First-principles data

ordered PbTe0.8Se0.2 [R-3m] / hybrid DFT (HSE06) / calculated least direct gap: 1.04 eV
F6KNaTh [P-3] / r²SCAN+rVV10 / calculated least direct gap: 7.53 eV
Cl6Cs2CuH [C2/m] / hybrid DFT (HSE06) / calculated least direct gap: 1.95 eV
(P3N3Br2Cl4)(Br2) [Cm] / r²SCAN+D4 / calculated least direct gap: 2.84 eV
O8V2W [Cm] / hybrid DFT (HSE06) / calculated least direct gap: 3.01 eV
ordered CsBr1.5Cl1.5 [P21/m] / r²SCAN+rVV10 / calculated least direct gap: 2.77 eV
ClTeY [Pmmn] / HSE06+D3 / calculated least direct gap: 2.09 eV / density: 4.44 g/cm³ / energy above competing phases: 74 meV/atom
ClKO4 [I41/a] / DFT-PBE / calculated least direct gap: 5.37 eV; vs lab value: ClKO4 (Pnma): band gap 6.0 eV (approximate value)
Li2Co2GeO5 [P-1] / r²SCAN+U / calculated least direct gap: 2.89 eV
Ag3Al3Mg8S14 [C2/m] / HSEsol / calculated least direct gap: 1.79 eV / density: 3.63 g/cm³ / energy above competing phases: 63 meV/atom
hexagonal Ge2Sb2Te5 [P-3m1] / r²SCAN+D4 / calculated least direct gap: 0.37 eV; vs lab value: optical gap 0.5 eV (hexagonal)
As4Ba3Li4 [Immm] / HSEsol / calculated least direct gap: 0.58 eV / density: 4.76 g/cm³
LaMg3N3 [P63/m] / hybrid DFT (HSE06) / calculated least direct gap: 2.11 eV / density: 3.85 g/cm³ / energy above competing phases: 134 meV/atom
CsTe2Tl [I-4m2] / DFT (r2SCAN) / calculated least direct gap: 0.32 eV
K4Na2Os2O11 [P4mm] / DFT (r2SCAN) / calculated least direct gap: 0.57 eV
AuBiO3 [P-1] / r²SCAN+D4 / calculated least direct gap: 1.63 eV
ordered K1.5Li0.5S [R32] / hybrid DFT (HSE06) / calculated least direct gap: 3.55 eV
O6Sc2Te [P312] / hybrid DFT (HSE06) / calculated least direct gap: 4.91 eV / density: 4.92 g/cm³
MgO6Ra2U [R-3m] / hybrid DFT (HSE06) / calculated least direct gap: 3.76 eV
Ba2CrO6Ru [Fm-3m] / r²SCAN+U / calculated least direct gap: 1.29 eV
BaHfO6SrZr [P4mm] / hybrid DFT (HSE06) / calculated least direct gap: 5.22 eV
Mg(BF4)2 [P21] / hybrid DFT (HSE06) / calculated least direct gap: 10.51 eV
AlAs2RbS5 [C2] / hybrid DFT (HSE06) / calculated least direct gap: 3.48 eV
SrCl2 [P-3m1] / hybrid DFT (HSE06) / calculated least direct gap: 6.47 eV; vs lab value: SrCl2 (Fm-3m): band gap 7.5 eV (Cl K and L2)